We ran r2SCAN on Co2 Mn1 [I4/mmm, #139] and found that its density is 8.22 g/cm3, its energy relative to competing phases is -50 meV atom⁻¹, its cohesive energy per atom is 4.36 eV per atom and its DOS at the Fermi level is 0.21 per eV per atom. We ran r2SCAN on Hf4 O5 S3 [R3, #146] and found that its density is 8.46 g/cm3, its energy relative to competing phases is 108 meV atom⁻¹ and its cohesive energy per atom is 6.99 eV per atom. We ran r2SCAN on Li2 Mn6 Na3 P6 [Cmm2, #35] and found that its magnetic moment is 0.00 μB/atom. We ran PBEsol on C2 Mo1 Si1 [P6₃mc, #186] and found that its electronic DOS in a window of about ±0.2 eV centered on the Fermi energy is 0.352 states/eV per atom, its G_VRH is 102.5 GPa, its E_VRH is 266.6 GPa, its elastic modulus C11 is 377.9 GPa, its elastic modulus C12 is 154.1 GPa and its elastic modulus C13 is 124.0 GPa. When Tl2HgO2 [Pbam] is calculated with rev-vdW-DF2, the calculated E_gap is 0.63 eV. As measured, B2 O3 (phase not stated) has a formation enthalpy of -1273.5 kJ/mol, or -2.6398 eV/atom (298.15 K). We ran PBEsol on B2 O3 [P3₂, #145] and found that its formation energy from the elements is -2.44 eV per atom. We ran LDA on a (1 1 0)-oriented surface of CsCl-type MnRh (12.5 Å thick) and found that its electronic DOS in a window of about ±0.2 eV centered on the Fermi energy is 1.092 states/eV per atom, its spin polarisation of the electronic states near the Fermi level is 35.01 % and its largest single-site spin moment (m_max) is 3.463 μ_B. We ran r2SCAN+rVV10 on InI2F [Cmcm] and found that its atomic volume is 38.1 Å3/atom. Measurements on unstrained ZnO (P63mc) find a volume of 11.90 Å³/atom (298 K, diffraction). We ran PBE on ZnO [F-43m] (+0.75% biaxial strain in the (001) plane) and found that its atomic volume is 12.3 Å3/atom. When Cs1 F7 Sb2 [C2/c, #15] is calculated with DD-r2SCANH with spin-orbit coupling, the calculated E_gap is 7.75 eV. When Ca6Zr5TiF36 [P-3m1] is calculated with PBE0, the density is 2.58 g/cm3 and the energy relative to competing phases is 1 meV atom⁻¹. When Ge1 Li2 S3 [Cc, #9] is calculated with PBE+D3(BJ) (remark: doubtful), the hole eff. mass (directional harmonic avg.) is 0.837 m0.